1. β-Si3N4 (P63/m), Mg on Si's site next to interstitial H: PBE0 (0/-1) acceptor level above the valence band 1.08 eV, (-1/-3) transition level above the valence band 5.06 eV
2. V2CuZn (Pmma): r2SCAN orbital-resolved DOS at EF for V 3d (eV⁻¹ per V atom) 0.76, orbital-resolved DOS at EF for Cu 3d (eV⁻¹ per Cu atom) 0.094, orbital-resolved DOS at EF for Zn 3d (eV⁻¹ per Zn atom) 0.013
3. IrSbAs (P21/c), point defect Se_As: r²SCAN with HSE06 band edges (remark: further charges may be stable) 0–0 transition energy for hole capture starting from charge state -1 0.87 eV, E_rel (h⁺ capture at q = -1) 0.26 eV, mean phonon energy of the q → q + 1 hole-capture transition with q = -1 17 meV, S (Huang–Rhys, lower bound) for h⁺ capture at q = -1 15.5, classical NMP hole-capture barrier (initial charge state -1) 0.35 eV, emission peak energy for radiative hole capture in charge state -1 0.61 eV
4. PdAsTe4 (P2/m): r²SCAN+rVV10 volume per atom 26.9 Å3/atom
5. BaSrZnMoO6 (F-43m): LDA+U calculated Eg^dir 2.491 eV
6. Zr4GaPN2 (P-6m2): r2SCAN Vzz(Ga) -16.7 ×10²¹ V/m², EFG asymmetry parameter η at the Ga site 0.00, abs(CQ) for Ga 69.0 MHz, highest pure quadrupole resonance frequency of gallium 34.5 MHz, Vzz(P) -0.11 ×10²¹ V/m², EFG asymmetry parameter η at the P site 0.00
7. ilmenite NiTiO3 (R-3): WC (remark: not the ground state) largest single-site spin moment (m_max) 1.506 μB; vs measured: ordered moment 2.3 μB (for Ni, neutron diffraction)
8. BiPS4 (Ibca), point defect S_Bi, 8e site at (0, 0.25, 0.11), most favorable growth conditions for the defect: r²SCAN+rVV10 with HSE06 band edges (remark: further charges may be stable) formation energy in the +1 charge state with the Fermi level at the valence band maximum 0.53 eV, formation energy in the -1 charge state with the Fermi level at the valence band maximum 1.86 eV
9. Sn2TiO4 (P42/mbc), point defect Fe_Ti, site fraction 1/4: DD-RSH-CAM calculated largest eigenvalue gap in the neighborhood of the Fermi level 1.480 eV, calculated gap between the highest occupied and lowest unoccupied levels 0.000 eV, net spin magnetization integrated over the cell 6 μB, largest single-site spin moment (m_max) 4.371 μB; vs measured: undoped Sn2TiO4 (P42/mbc): band gap 1.5 eV (powder, surface photovoltage spectroscopy)
10. CuAgCdGeS3Se (P1): r2SCAN conduction-band effective mass 0.11 m_0
11. alpha-SnO (P4/nmm), dilute Mg solute on Sn's site: r²SCAN+rVV10 (remark: with a chemical potential of 0.0 eV for the replaced atom) dissolution energy from the elemental solute -2.13 eV
12. Ba2InPaS6 (P21/c): r²SCAN+rVV10 Vzz(Ba) -4.28 ×10²¹ V/m², EFG asymmetry parameter η at the Ba site 0.79, abs(CQ) for Ba 24.4 MHz, highest pure quadrupole resonance frequency of barium 13.4 MHz, Vzz(In) 1.28 ×10²¹ V/m², EFG asymmetry parameter η at the In site 0.14